First-principles data

With DFT (r2SCAN), we obtain for L12 Pt<sub>3</sub>Sn (under an applied pressure of 4 GPa) a V/N of 16 Å^3/atom. In the lab, Pt3Sn (Pm-3m) at ambient pressure shows a volume of 16.00 Å³/atom (diffraction). Calculations on a (110)-oriented surface of Y<sub>2</sub>ScInN<sub>4</sub> (space group P4mm) (11.9 Å thick film) with DFT (PBEsol) yield a surface IP of 3.6 eV.